Computed values

crystal	symmetry	case	functional	remark	result	observed
TlHgRhF6	P312	-	r2SCAN	-	energy above hull 18 meV/atom; cohesive energy 3.26 eV/atom; density 6.24 g/cm³; formation energy with spin-orbit coupling -1.757 eV/atom	-
MgAlON	Pca2$_{1}$	holes	r2SCAN + SOC	-	Seebeck coefficient at 900 K (doping 1e+18 per cm³) 739 μV/K; Seebeck coefficient at 900 K (doping 1e+19 per cm³) 541 μV/K; Seebeck coefficient at 900 K (doping 1e+20 per cm³) 343 μV/K; Seebeck coefficient at 900 K (doping 1e+21 per cm³) 154 μV/K	-
Cr$_{8}$Rh	I4/mmm	-	r2SCAN	-	plasma frequency 2.41 eV; rms Fermi velocity 2.05 ×10⁵ m/s; resistivity times mean free path 20.1 ×10⁻¹⁶ Ω m²; lowest plasma frequency 2.24 eV; highest plasma frequency 2.71 eV; resistivity times mean free path along best axis 15.8 ×10⁻¹⁶ Ω m²	-
Ca2PdAuN	P4/mmm	-	r2SCAN	-	states at the Fermi level per eV per atom of its element (Ca 3d) 0.26; states at the Fermi level per eV per atom of its element (Pd 4d) 0.32; states at the Fermi level per eV per atom of its element (Au 5d) 0.015; states at the Fermi level per eV per atom of its element (N 2p) 0.39	-
Nb$_{5}$Fe$_{6}$Al	Immm	-	r2SCAN	-	volume 14.1 Å³ per atom	-
Hf$_{2}$TiZnN	P4/mmm	-	r2SCAN	-	sizes of spin moments (with spin-orbit coupling, Ti) 0.33 μB	-
Sc$_{2}$NiAl$_{8}$	P4/mmm	-	PBEsol	-	calculated band gap 0.00 eV	-
NbNaTe2	P-6m2, no. 187	-	PET-OMat-S (machine-learned potential)	-	lowest optical phonon at the zone centre (negative if imaginary) 95.35 cm⁻¹; mean lattice thermal conductivity at 300 K 3.814 W/(m K); lattice thermal conductivity across the c axis at 300 K 5.047 W/(m K); lattice thermal conductivity along the c axis at 300 K 1.346 W/(m K); mean lattice thermal conductivity at 300 K with a single isotope of each element 3.864 W/(m K)	-
film of terbium on 6H-SiC (000-1)	-	-	r2SCAN with HSE06 band edges	this method failed its lab check; 4f levels left out	electron barrier 1.98 eV; hole barrier 0.93 eV	Tb on SiC (3C): Schottky barrier for electrons 0.35 eV (n-type, as-deposited contact)
Fe$_{2}$Rh	Cmcm	-	r2SCAN	-	unscreened plasma energy of free electrons 5.70 eV; least unscreened plasma energy over polarisations 5.35 eV; sunlight absorbed by an opaque piece 40 %; daylight through a 10 nm film 19 %; width of hyperbolic range 0.00 eV; mean interband ε2 from 800 to 2500 nm 27	-
Ti$_{4}$AlN$_{3}$	P6$_{3}$/mmc	-	r2SCAN	-	volume 11.3 Å³ per atom	volume 11.33 Å³/atom (diffraction)
K$_{2}$Na$_{2}$CeS$_{4}$	C2/m	-	r2SCAN+rVV10	-	electron density of states mass 35 m_e; effective density of conduction states at 300 K 5.1e+21 per cm³; distance to the next conduction band 0.01 eV; hole mass 3.5 m_e; hole density of states mass 4.9 m_e; effective density of valence states at 300 K 2.7e+20 per cm³	-
GdIrGe	Pnma	-	r2SCAN	-	largest spin moment within a sphere 7.07 μB; best other order less best altermagnet -5.5 meV per magnetic atom	-
Ti2NbMo	F-43m	-	r2SCAN	-	states at the Fermi level 1.02 per eV per atom	-
bismuth metasilicate	Pnma	-	r2SCAN	-	energy above hull 115 meV/atom; cohesive energy 4.81 eV/atom; density 7.59 g/cm³; formation energy with spin-orbit coupling -1.760 eV/atom	-
SrY$_{2}$F$_{8}$	C2	-	HSE12	-	calculated smallest direct gap 9.535 eV	-